Computed values

AlTa$_3$C$_2$ MAX phase, uniaxial strain ε = +1% along [1-100] by HSE → volume 13.2 Å³/atom; vs experiment: unstrained AlTa3C2 (P63/mmc): volume 13.32 Å³/atom (293 K, diffraction)
TaHfF$_6$ (space group Fm-3m, cubic), with the lattice vectors of HfVF$_6$ by SCAN (remark: doubtful: a missing or small moment may come from starting with too little spin, or none) → calculated band gap 0.00 eV
CuAgO$_2$ (space group C2/m, monoclinic), double counting: following, bands: r2scan, kelvin: 600 by r²SCAN+DMFT at 600 K → magnetic ions' share of the states at the poorer edge of the gap by DMFT, taken as 0 if there is no gap or a wide band sets it 0.00 %
Lu$_2$C$_3$N$_6$ (space group R-3c, rhombohedral), uniaxial strain ε = +1.6% along [1-100] by GGA-PBEsol → static dielectric constant 8.8